According to r2SCAN+rVV10, CaPbCu2Te3 (Pnma) (remark: without LO-TO splitting) has a highest-frequency Γ mode without LO–TO splitting of 213 1/cm.
At the r2SCAN meta-GGA level, LiMoF$_{4}$ (#65) shows an E$_{form}$ of -2.79 eV per atom.
According to r2SCAN+rVV10, Zr$_{2}$BBr$_{2}$ (#166) has a mean atomic volume of 21.0 Å³/atom.
At the LAK level, Sr2MgP2 (Ibam) shows an E$_{form}$ of -1.16 eV per atom.
At the r2SCAN meta-GGA level, RbBiB$_{2}$O$_{6}$ (#40) shows a computed minimum direct band gap of 1.96 eV.
According to HSE06@PBE, GaBP2 (P3m1) (+2.4% biaxial strain in the (0001) plane) has a computed band gap of 1.26 eV.
According to r2SCAN+U, Li$_{4}$FeF$_{7}$ (#216) has a density ρ of 2.54 g/cm^3 and an energy relative to competing phases of 21 meV atom⁻¹.
At the r2SCAN+rVV10 level, La$_{2}$TeBr$_{2}$ (#166) shows a density ρ of 5.50 g/cm^3, a cohesive energy of 4.70 eV per atom and a N(E$_{F}$) of 0.315 per eV per atom.
According to LAK, SrCa5P4 (P-3m1) has an energy relative to competing phases of 9 meV atom⁻¹.
At the GGA-PBEsol level, zinc-blende ZnSe (F-43m) (at 1 GPa) shows a m$_{e}$* of 0.09 mₑ. In experiments on ZnSe (F-43m) at ambient pressure, the electron mass is 0.16 m_e (298 K, density-of-states).
At the r2SCAN+rVV10 level, Rb$_{2}$CrF$_{6}$ (#12) shows a mean atomic volume of 15.1 Å³/atom. As measured, Rb2CrF6 (Fm-3m) has a volume of 17.20 Å³/atom (diffraction).
According to r2SCAN+rVV10, Cs$_{3}$CuPb$_{2}$Ge$_{2}$ (#59) has a shear modulus G of 9 GPa and a modulus of elasticity in tension of 22 GPa.
According to r2SCAN meta-GGA, KPd$_{2}$P$_{2}$ (#139) (spin-unpolarized) has a density ρ of 4.87 g/cm^3, a cohesive energy of 3.67 eV per atom and a N(E$_{F}$) of 0.43 per eV per atom.
At the r2SCAN+rVV10 level, Al$_{2}$TeS$_{2}$ (#44) shows an E$_{form}$ of -0.95 eV per atom.
According to vdW-DF-cx, wurtzite BP (remark: without LO-TO splitting) has a highest-frequency Γ mode without LO–TO splitting of 814 1/cm. When BP (zinc blende, F-43m) is measured, the highest zone-centre phonon is 794 cm⁻¹ (300 K, Raman scattering).
At the r2SCAN meta-GGA level, MgGeP$_{2}$ (#115) shows a computed minimum direct band gap of 0.59 eV. When MgGeP2 (sphalerite, F-43m) is measured, the band gap is 2.0 eV.